Task: estimate the r2SCAN+rVV10 result for 92SiO2·8CaO glass (remark: a learned potential made the glass).
Answer: density ρ 2.38 g/cm^3

Task: estimate the r2SCAN meta-GGA result for Ir5CuGa4 (P4/mmm).
Answer: average Bader volume of Ir 17.6 Å^3, average Bader volume of Cu 9.8 Å^3 and average Bader volume of Ga 9.6 Å^3

Task: estimate the r2SCAN meta-GGA result for ZrAu9 (C2/m).
Answer: density of states at the Fermi level 0.35 per eV per atom

Task: estimate the HSE06+SOC result for n-type carriers in Sr3Ga4O9 (P-1).
Answer: 600 K Seebeck coefficient when doped to 1e+18 carriers per cubic centimeter -461 uV/K, 600 K Seebeck coefficient when doped to 1e+19 carriers per cubic centimeter -266 uV/K and 600 K Seebeck coefficient when doped to 1e+20 carriers per cubic centimeter -102 uV/K

Q: What does r2SCAN+rVV10 shifted to the HSE06 gap give for C12H12CoN10O2 (Aea2)?
A: The RI at 589 nm (along a) is 1.77, the refractive index n along [010] at λ = 589 nm is 1.88 and the refractive index along the c axis at 589 nm is 1.59.

Q: What does r2SCAN meta-GGA give for PtIr2 (P-3m1)?
A: The phonon resistivity ρph parallel to c at T = 300 K is 8.989 micro-ohm cm, the λep is 0.495 and the electron mean free path (EMFP) at 300 K is 6.663 nm.

Q: What does r2SCAN+D3(BJ) give for a 2D sheet of ScAlCl6 (R3) (1 ML)?
A: The cleavage energy is 0.2 J m-2.

Task: estimate the r2SCAN meta-GGA result for BaCaAu2Ga2 (P-3m1).
Answer: Vzz(Ba) -9.66 ×10²¹ V/m², EFG asymmetry (Ba) 0.00, magnitude of e²qQ/h at the Ba site 55.1 MHz, highest Ba NQR frequency 27.6 MHz, Vzz(Ca) 0.81 ×10²¹ V/m² and EFG asymmetry (Ca) 0.00

Task: estimate the r2SCAN meta-GGA result for Sc4RhAg3 (P4/mmm).
Answer: density of states at the Fermi level 0.72 per eV per atom

Q: What does r2SCAN meta-GGA give for kappa-phase Zr9Mo4Fe?
A: The Vzz(Fe) is 5.50 ×10²¹ V/m² and the EFG asymmetry (Fe) is 0.00.

Q: What does r2SCAN+rVV10 give for C16 Zr2Ni (I4/mcm)?
A: The heat of formation is -0.3 eV atom⁻¹.
Experiment gives it a formation enthalpy of -93.61 kJ/mol (298 K, direct synthesis calorimetry).

Task: estimate the r2SCAN+SOC result for hole transport in Ca2Pd2Ge (Fdd2) (remark: The undoped crystal's own electrons and holes change the coefficient by 10 μV/K or more up to 10²⁰ per cm³ at 300 K, up to 10²¹ at 600 K and up to 10²¹ at 900 K, and the second set's often at heavier doping and lower temperature too. Those values, of which some even have their sign reversed, hang on the overlap, and on giving electrons and holes the same relaxation time. HSE06 gives these bands no gap).
Answer: 900 K Seebeck coefficient when doped to 1e+18 carriers per cubic centimeter -1 uV/K, 900 K Seebeck coefficient when doped to 1e+19 carriers per cubic centimeter 0 uV/K, 900 K Seebeck coefficient when doped to 1e+20 carriers per cubic centimeter 2 uV/K and 900 K Seebeck coefficient when doped to 1e+21 carriers per cubic centimeter 28 uV/K

Q: What does PET-OMat-S (machine-learned potential) give for ordered MgS0.5Se0.5 (I-42d)?
A: The lattice thermal conductivity at 300 K, averaged over x, y and z is 11.00 W/mK, the κL perpendicular to c at 300 K is 11.11 W/mK, the c-axis κ_lat at 300 K is 10.79 W/mK and the Tr(κL)/3 at 300 K with zero isotopic mass variance is 11.46 W/mK.

Q: What does r2SCAN meta-GGA give for ordered Hf0.5Zr0.5Ni2 (F-43m)?
A: The CIELAB lightness L* is 84, the a* coordinate in CIELAB color space is 1, the b* value is 10 and the chroma in the CIE L*a*b* colour space is 10.

Task: estimate the HSE06 hybrid DFT result for Ag2Zn2Cl7 (C2/m).
Answer: largest magnitude of the magnetisation integrated over one Ag-centred atomic sphere 0.20 Bohr magnetons and largest magnitude of the magnetisation integrated over one Cl-centred atomic sphere 0.12 Bohr magnetons

Task: estimate the r2SCAN+rVV10 result for Cs2LiScAs2 (Ibam).
Answer: conduction-band density-of-states effective mass 0.70 mₑ, NC (300 K) 1.5e+19 cm^-3, ΔE to next CB 0.33 eV, effective mass of a hole (m*h) 0.94 mₑ, m*_DOS,h 1.8 mₑ and Nv at 300 K 6.2e+19 cm^-3

Q: What does r2SCAN meta-GGA give for Y2ZnGa3(11-20) (P3m1) (t_film = 8.7 Å)?
A: The electron work function is 4.1 eV.

Task: estimate the HISS result for BeZnSnSiP4 (I-4) (constrained to the BeCdSnSiP4 lattice).
Answer: computed electronic band gap 1.9 eV

Task: estimate the r2SCAN meta-GGA result for Ti6VIn (R-3m).
Answer: minimum Ti–V interatomic distance 2.71 angstrom, shortest Ti–Ti distance 2.74 angstrom and minimum Ti–In interatomic distance 2.90 angstrom

Task: estimate the r2SCAN meta-GGA result for FeTeSe (P2/m).
Answer: Pugh's ductility index (B/G) 1.69, longitudinal speed of sound 3.68 km s⁻¹, transverse speed of sound 2.12 km s⁻¹, mean acoustic wave velocity 2.35 km s⁻¹, Debye temperature TD 246 K and minimum lattice contribution to the thermal conductivity 0.54 W/mK

Q: What does r2SCAN meta-GGA give for Nd2Al3Ge4 (Cmce)?
A: The heat of formation is -0.5 eV atom⁻¹.

Q: What does HSE06 hybrid DFT give for the Va_Sc defect in Sc2S3 (C2/m) (2d site at (0, 0.5, 0.5))?
A: The (+/-) CTL above the VBM is 0.76 eV, the (+/-) CTL below the CBM is 1.15 eV, the (-/3-) CTL above the VBM is 0.86 eV and the (-/3-) CTL below the CBM is 1.06 eV.

Task: estimate the r2SCAN+rVV10 result for Pm2AgHg (Fm-3m) (remark: 4f moments left out).
Answer: net magnetization 0.0 μB per atom

Q: What does r2SCAN+rVV10 give for NaUNpS4 (Imma)?
A: The energy above the convex hull is 93 meV atom⁻¹, the cohesive energy per atom is 5.28 eV atom⁻¹, the density ρ is 5.33 g/cm^3 and the energy of formation including the spin-orbit interaction is -1.777 eV atom⁻¹.